Computed values

Task: estimate the r²SCAN+rVV10 shifted to the HSE06 gap result for LiSrSeBr (space group R-3m).
Answer: ordinary refractive index at 589 nm 2.02 and refractive index at 589 nm for light polarized along c 2.00

Q: What does r2SCAN give for Ag3TaF8 (space group C2/c)?
A: The hole mass 3° off the c-axis is 9.0 m_0, the valence-band hole effective mass at an angle of 3° to the reciprocal axis a* is 9.1 m_0 and the hole effective mass along the b axis is 16 m_0.

Q: What does r2SCAN give for Rb4U5O16Cl2 (space group P21/c)?
A: The distance to the convex hull is 0.0 meV atom⁻¹, the energy of cohesion is 5.94 eV per atom, the mass per unit volume is 6.03 g/cc and the formation energy with SOC is -3.066 eV per atom.

Q: What does vdW-DF-cx give for Be (space group P63/mmc) (remark: without LO-TO splitting)?
A: The highest-frequency Γ mode without LO–TO splitting is 691 1/cm.

Q: What does r²SCAN+D3(BJ) give for C3BrN (space group P21/m) (remark: doubtful: it relaxed to a cell whose proportions differ from the given one's by over 8%)?
A: The softest optical mode frequency at q = 0 (negative if unstable) is 39.37 1/cm.

Q: What does r2SCAN give for CrCo5 (space group Cm)?
A: The Cr 3d partial density of states at the Fermi level per eV per Cr atom is 1.10 and the Co 3d partial density of states at the Fermi level per eV per Co atom is 0.73.

Task: estimate the r²SCAN+D3(BJ) result for Cu2TeBr6 (space group R-3) (remark: doubtful).
Answer: directionally averaged hole effective mass (harmonic mean) 2.069 m_0

Task: estimate the r2SCAN result for a neutral O vacancy in CuNb2O6 (space group Pbcn) (site 8d at 0.08 0.09 0.84, O-rich).
Answer: formation energy before relaxation 4.78 eV

As measured, NaYbS2 (R-3m) has a = 3.904 Å (tabulated as the in-plane octahedron edge).
Task: estimate the r2SCAN result for NaYbS2 (space group R-3m) (remark: in a magnetic state that probably isn't this functional's lowest, since another run in it finds one of lower formation energy).
Answer: lattice parameter a 3.966 Å and unit-cell parameter c 19.724 Å

Task: estimate the r2SCAN result for Rh2VSi (space group I4/mmm).
Answer: Rh 4d partial density of states at the Fermi level per eV per Rh atom 0.28, V 3d partial density of states at the Fermi level per eV per V atom 1.61 and Si 3p partial density of states at the Fermi level per eV per Si atom 0.13

Q: What does PBEsol give for the In_Cd defect in Cu2CdSnTe4 (space group I-42m) (1 in 4)?
A: The energy of substitution is 0.38 eV.

Task: estimate the r2SCAN result for CaY2Co (space group C2/m).
Answer: bulk modulus 34 GPa

Task: estimate the r²SCAN+rVV10 result for ThSe3 (space group P21/m) (at 600 K).
Answer: lattice contribution to the thermal conductivity 1.3 W/(m K), monoisotopic lattice thermal conductivity 1.3 W/(m K), lattice contribution to the thermal conductivity with 100 nm grains 1.0 W/(m K), lattice thermal diffusivity α_L 0.93 mm²/s, ρc_v 1.41 MJ/(m³ K) and anharmonic phonon linewidth as a percentage of phonon frequency (weighted by heat capacity) 4.0

Task: estimate the TASK result for a slab cut parallel to the (11-20) plane of CaPtAl2 (about 9 Å thick (on the ordered crystal's own axes)).
Answer: density of states N(E) averaged over approximately E_F ± 0.2 eV 0.376 states/eV per atom

Q: What does r²SCAN+U give for TlFeF6 (space group P-31c)?
A: The formation energy per atom is -2.30 eV per atom.

Q: What does dielectric-dependent PBE0 give for a-La0.7Zr0.3O1.65 deposited on Si3Ge (remark: a learned potential made the glass; this method failed its lab check)?
A: The computed band-gap energy of the gate insulator is 5.469 eV.

Task: estimate the r2SCAN result for In2TaAsO8 (space group Cmmm) (on the lattice of Ga2TaAsO8).
Answer: softest optical mode frequency at q = 0 (negative if unstable) -160.1 1/cm, relative permittivity ε_r (electronic contribution, averaged over directions) 4.295 and n_∞ (orientational average) 2.072

Q: What does r2SCAN give for RhTi6S12 (space group C2/m)?
A: The stiffness coefficient c44 is 60.5 GPa, the stiffness coefficient c55 is 45.5 GPa, the stiffness coefficient c66 is 37.1 GPa, the stiffness coefficient c15 is -10.1 GPa, the stiffness coefficient c25 is -0.8 GPa and the stiffness coefficient c35 is -21.3 GPa.

Q: What does r²SCAN+rVV10 give for RbPaSe2 (space group R-3m)?
A: The N(E_F) including spin-orbit coupling is 0.55 per eV per atom.

Task: estimate the r2SCAN result for the (111) face of Mn8Ni9Al18Bi (space group C2/m).
Answer: surface energy 1.32 J m⁻²

Task: estimate the r²SCAN+rVV10 result for SnN2S2 (space group C2/m).
Answer: in-plane m_e* 0.39 m_0, electron effective mass m_n* (density of states) 2.3 m_0, effective density of states in the conduction band at 300 K 8.9e+19 per cm³, energy separation to the next conduction band 2.36 eV, hole eff. mass 0.83 m_0 and hole eff. mass (in-plane) 0.55 m_0

Q: What does MS0 give for La3Ga2 (space group I4/mmm) (on the lattice of La3Cd2)?
A: The density of states N(E) averaged over approximately E_F ± 0.2 eV is 1.168 states/eV per atom.

Q: What does PET-MAD-S 1.6 (machine-learned potential) give for FrRb2Ag3Bi2 (space group R-3m)?
A: The softest optical mode frequency at q = 0 (negative if unstable) is 27.53 1/cm.

Task: estimate the r2SCAN result for LuPd3 (space group Pm-3m).
Answer: CIELAB lightness L* 74, CIELAB red-green coordinate a* -3, CIELAB b* (+ yellow, − blue) -9 and chroma (C*_ab) 10